First-principles data

DFT (r2SCAN) predicts that AgCl₄Na₃ (I4/mmm) has a gap slope with pressure of -11.0 meV/GPa, a calculated gap slope with log volume of 0.35 eV, a calculated least direct gap slope with log volume of -2.54 eV and a hydrostatic bulk modulus of 32.0 GPa.
r2SCAN+rVV10 predicts that TlCuThSe3 (Cmcm) has a gap slope with pressure of -108 meV/GPa, a calculated gap slope with log volume of 3.84 eV, a calculated least direct gap slope with log volume of 1.78 eV and a hydrostatic bulk modulus of 35.5 GPa.
r2SCAN+rVV10 predicts that C7H8N4S (P21) has a gap slope with pressure of -144 meV/GPa, a calculated gap slope with log volume of 1.61 eV, a calculated least direct gap slope with log volume of 0.95 eV and a hydrostatic bulk modulus of 11.2 GPa.
DFT (r2SCAN) predicts that Sc3Ag3Sb4 (I-43d) has a gap slope with pressure of -1.1 meV/GPa, a calculated gap slope with log volume of 0.09 eV, a calculated least direct gap slope with log volume of -1.21 eV and a hydrostatic bulk modulus of 77.5 GPa.
DFT (r2SCAN) gives Ca₃Ge(SO₄)₂(OH)₆·3H₂O (P6₃/mmc) a gap slope with pressure of 74.4 meV/GPa, a calculated gap slope with log volume of -4.12 eV, a calculated least direct gap slope with log volume of -4.12 eV and a hydrostatic bulk modulus of 55.3 GPa.
r2SCAN+rVV10 predicts that SrAl2Se2S2 (Cccm) has a gap slope with pressure of -33.2 meV/GPa, a calculated gap slope with log volume of 1.27 eV, a calculated least direct gap slope with log volume of 1.13 eV and a hydrostatic bulk modulus of 38.4 GPa.
DFT (r2SCAN) gives In3(PO4)2 (I-43d) a gap slope with pressure of 22.9 meV/GPa, a calculated gap slope with log volume of -1.87 eV, a calculated least direct gap slope with log volume of -1.87 eV and a hydrostatic bulk modulus of 81.5 GPa.
r2SCAN+U predicts that F₄LiMn (P2₁/c) has a gap slope with pressure of -24.9 meV/GPa, a calculated gap slope with log volume of 1.58 eV, a calculated least direct gap slope with log volume of 1.24 eV, a log moment slope with log volume of 0.04 and a hydrostatic bulk modulus of 63.4 GPa.
r2SCAN+U predicts that Ca₃Cr₂LaO₁₂Ti₂ (P1) has a gap slope with pressure of -10.6 meV/GPa, a calculated gap slope with log volume of 2.01 eV, a log moment slope with log volume of 0.30 and a hydrostatic bulk modulus of 190 GPa.
r2SCAN+U gives MnO₆PdSr₂ (R-3) a gap slope with pressure of 9.0 meV/GPa, a calculated gap slope with log volume of -1.47 eV, a calculated least direct gap slope with log volume of -1.50 eV, a log moment slope with log volume of 0.99 and a hydrostatic bulk modulus of 164 GPa.
r2SCAN+U predicts that F₈MgMn₃ (Pm-3m) has a gap slope with pressure of 8.9 meV/GPa, a calculated gap slope with log volume of -1.04 eV, a calculated least direct gap slope with log volume of -1.05 eV, a log moment slope with log volume of 0.04 and a hydrostatic bulk modulus of 116 GPa.
r2SCAN+rVV10 gives C₈H₆N₂O₄ (C222₁) a gap slope with pressure of -104 meV/GPa, a calculated gap slope with log volume of 1.70 eV, a calculated least direct gap slope with log volume of 1.43 eV and a hydrostatic bulk modulus of 16.4 GPa.
r2SCAN+rVV10 gives Cd₃SSe₂ (Cc) a gap slope with pressure of 39.6 meV/GPa, a calculated gap slope with log volume of -2.26 eV, a calculated least direct gap slope with log volume of -2.26 eV and a hydrostatic bulk modulus of 57.1 GPa.
DFT (r2SCAN) predicts that Ag₂BiS₄Sc (P2/m) has a gap slope with pressure of -75.6 meV/GPa, a calculated gap slope with log volume of 5.06 eV, a calculated least direct gap slope with log volume of 5.22 eV and a hydrostatic bulk modulus of 67.0 GPa.
DFT (r2SCAN) predicts that TmAl3C3 (P63/mmc) (remark: 4f levels left out) has a gap slope with pressure of -9.9 meV/GPa, a calculated gap slope with log volume of 1.71 eV, a calculated least direct gap slope with log volume of 1.29 eV and a hydrostatic bulk modulus of 172 GPa.
r2SCAN+rVV10 predicts that Ag₂AlSbTe₄ (I-4) has a gap slope with pressure of -44.7 meV/GPa, a calculated gap slope with log volume of 1.95 eV, a calculated least direct gap slope with log volume of 1.08 eV and a hydrostatic bulk modulus of 43.7 GPa.
r2SCAN+U gives B₂BaCrO₆ (P-1) a gap slope with pressure of -13.5 meV/GPa, a calculated gap slope with log volume of 1.16 eV, a calculated least direct gap slope with log volume of 0.27 eV, a log moment slope with log volume of 0.58 and a hydrostatic bulk modulus of 85.6 GPa.
DFT (r2SCAN) predicts that spinel Cr₂S₄Zn (Fd-3m) has a gap slope with pressure of -38.7 meV/GPa, a calculated gap slope with log volume of 3.73 eV, a calculated least direct gap slope with log volume of 3.51 eV, a log moment slope with log volume of 0.37 and a hydrostatic bulk modulus of 96.3 GPa. When it is measured, the bulk modulus is 96 GPa (300 K, synchrotron powder XRD in a diamond anvil cell with helium).
DFT (r2SCAN) predicts that calciolangbeinite-C (Ca₂K₂O₁₂S₃) has a gap slope with pressure of 95.6 meV/GPa, a calculated gap slope with log volume of -3.48 eV, a calculated least direct gap slope with log volume of -3.45 eV and a hydrostatic bulk modulus of 36.4 GPa.
DFT (r2SCAN) predicts that Sr2LaBiO6 (R-3) has a gap slope with pressure of 53.4 meV/GPa, a calculated gap slope with log volume of -5.76 eV, a calculated least direct gap slope with log volume of -6.72 eV and a hydrostatic bulk modulus of 108 GPa.
DFT (r2SCAN) predicts that H₂TeZr (R3m) has a gap slope with pressure of -18.2 meV/GPa, a calculated gap slope with log volume of 1.62 eV, a calculated least direct gap slope with log volume of 0.59 eV and a hydrostatic bulk modulus of 88.8 GPa.
r2SCAN+rVV10 predicts that CdSnSbP (Cc) has a gap slope with pressure of 87.5 meV/GPa, a calculated gap slope with log volume of -4.78 eV, a calculated least direct gap slope with log volume of -4.78 eV and a hydrostatic bulk modulus of 54.7 GPa.
r2SCAN+rVV10 gives Br₂Eu (P4/n) a gap slope with pressure of -111 meV/GPa, a calculated gap slope with log volume of 3.25 eV, a calculated least direct gap slope with log volume of 3.21 eV, a log moment slope with log volume of 0.00 and a hydrostatic bulk modulus of 29.2 GPa.
DFT (r2SCAN) gives InS₃YZn (Cmcm) a gap slope with pressure of -83.9 meV/GPa, a calculated gap slope with log volume of 2.31 eV, a calculated least direct gap slope with log volume of 3.20 eV and a hydrostatic bulk modulus of 27.6 GPa.
r2SCAN+rVV10 predicts that NSnTe (P2₁/c) has a gap slope with pressure of -154 meV/GPa, a calculated gap slope with log volume of 1.43 eV, a calculated least direct gap slope with log volume of 1.27 eV and a hydrostatic bulk modulus of 9.3 GPa.
DFT (r2SCAN) predicts that sphene (CaO₅SiTi) (C2/c) has a gap slope with pressure of 23.7 meV/GPa, a calculated gap slope with log volume of -3.11 eV, a calculated least direct gap slope with log volume of -2.26 eV and a hydrostatic bulk modulus of 132 GPa. In the lab, it shows a bulk modulus of 131.4 GPa (titanite structure, A2/a, isothermal, high-pressure phase, fit to data above 3.6 GPa, K' fixed at 4, high-pressure X-ray diffraction).
r2SCAN+U gives CrNa₄O₆Sb (C2) a gap slope with pressure of 36.3 meV/GPa, a calculated gap slope with log volume of -3.67 eV, a calculated least direct gap slope with log volume of -3.69 eV, a log moment slope with log volume of 0.11 and a hydrostatic bulk modulus of 101 GPa.
r2SCAN+U predicts that B₂CrO₆Sc (R-3) has a gap slope with pressure of 6.4 meV/GPa, a calculated gap slope with log volume of -1.21 eV, a calculated least direct gap slope with log volume of -1.40 eV, a log moment slope with log volume of 0.14 and a hydrostatic bulk modulus of 187 GPa.
r2SCAN+U gives Cr₃Mn₃O₁₆V₂ (P1) a gap slope with pressure of -17.2 meV/GPa, a calculated gap slope with log volume of 2.16 eV, a log moment slope with log volume of 0.43 and a hydrostatic bulk modulus of 125 GPa.